Simulation summary

Crystal	Space group	System	experiment	Theory	Result
Zr4BSe3	P-3m1	-	-	r2SCAN	average volume per atom 19 A^3/atom
BaIn<sub>2</sub>Po<sub>4</sub>	I422, tetragonal	-	-	r2SCAN	total magnetic moment per atom 0.0 μB/atom
Ni3Bi2S2	F222	-	Ni3Bi2S2 (C2/m): volume = 18.28 Å³/atom (diffraction)	r2SCAN	average volume per atom 18 A^3/atom
Sr3CaSb2O	Immm	-	-	HSE06	calculated min. direct gap 1.50 eV
GeSiN2O	P21	-1.2% biaxial strain in the (001) plane	-	HSE06@PBE	calculated lowest direct band-gap energy E<sub>dir</sub> 5.547 eV
HgGaCl4	P-1	-	-	rev-vdW-DF2	crystal density 4.17 g/cm³; energy relative to the most stable decomposition products -21 meV/atom
CdBiO2Cl	P21/m	sheet, 2 layers	-	PET-MAD-S 1.6+D3(BJ) (machine-learned potential)	cleaving energy 1.0 J/m^2
Janus SnSSe	P3m1, trigonal	+3% biaxial strain in the (0001) plane	-	PBE+D3(BJ)	average volume per atom 25 A^3/atom
SnP2O7	R-3	-	-	r²SCAN+rVV10	static k value 6
lithium indium gold sulfide Li<sub>6</sub>InAuS<sub>4</sub>	R-3, rhombohedral	-	-	PBE	average volume per atom 19 A^3/atom
intermetallic Li<sub>2</sub>Mo<sub>3</sub>Ir<sub>15</sub>	Cmmm, orthorhombic	-	-	r2SCAN	crystal density 18.79 g/cm³; energy relative to the most stable decomposition products 18 meV/atom; E<sub>coh</sub> 6.62 eV per atom; D(E<sub>F</sub>) 0.63 per eV per atom
indium gallium phosphide In<sub>2</sub>GaP<sub>3</sub>	Cc, monoclinic	-	-	r2SCAN	average electron effective mass 0.11 m_e
Al<sub>3</sub>AsSb<sub>2</sub>	P3m1, trigonal	+1.5% uniaxial strain along [0001]	-	PBEsol	orientationally averaged effective hole mass (harmonic average) 0.174 m_e; energy relative to the unstrained structure 1.842 meV/atom; uniaxial stress σ (positive in tension) 1.485 GPa
Cs<sub>4</sub>HF<sub>3</sub>	Pm-3m, cubic	-	-	PBEsol	average volume per atom 27 A^3/atom
manganese platinum iodide MnPtI<sub>6</sub>	P312, trigonal	-	-	r²SCAN+U	average volume per atom 40 A^3/atom
CaMg2As2	P-3m1	at 4 GPa	CaMg2As2 (P-3m1) at ambient pressure: volume = 23.26 Å³/atom (diffraction)	LAK	average volume per atom 22 A^3/atom
lithium zinc oxide Li<sub>2</sub>ZnO<sub>2</sub>	Fdd2, orthorhombic	-	-	DD-RSH-CAM with spin-orbit coupling	calculated E<sub>g</sub> 6.2 eV
cubic Cs<sub>2</sub>NaAlF<sub>6</sub>	-	-	-	PBE	shear elastic modulus 14.4 GPa; E-modulus 38 GPa
K	Fm-3m	-	-	r2SCAN	density of states within about 0.2 eV of the Fermi energy 0.705 states/eV per atom; Fermi velocity averaged over the Fermi surface 8.769 10⁵ m/s
strontium copper oxide SrCu<sub>2</sub>O<sub>3</sub>	Cmmm, orthorhombic	-	-	vdW-DF-cx	maximum local magnetic moment 0.26 μ_B; net magnetization 0.00 T; energy gain of the FM state over the most stable alternative spin configuration -8 meV per magnetic atom
CuBr containing 10^15.1 Li atoms/cm³, grown at 200 °C and anion richness 1 (0 = anion-poor, 1 = anion-rich)	-	-	-	HSE (33% exact exchange) defect energies in mass action	log10 of the p-type carrier density in 1/cm³ 18.95; log10(compensating charge concentration [cm^-3]) 12.13; supersaturation of the dopant -0.613 eV
titanium niobium nitride TiNbN<sub>2</sub>	P-6m2, hexagonal	-	-	AM05	average volume per atom 10 A^3/atom
AlBP<sub>2</sub>	P3m1, trigonal	-	-	PBEsol	Hill-averaged shear modulus G<sub>H</sub> 72.07 GPa; Young's modulus E in the Hill approximation 177.0 GPa; elastic modulus C<sub>11</sub> 201.5 GPa; elastic modulus C<sub>12</sub> 48.90 GPa; elastic modulus C<sub>13</sub> 46.52 GPa
intermetallic Hg<sub>4</sub>Bi<sub>5</sub>	R-3m, rhombohedral	-	-	r2SCAN	average volume per atom 29 A^3/atom